DFT results

LiH (Fm-3m) by DFT (PBEsol) => average volume per atom 7.9 Å³/atom; vs experiment: volume 8.45 Å³/atom (diffraction)
cubic Sc3PbSe4 (Pm-3m) by DFT (PBE) => ΔH_f -1.17 eV/atom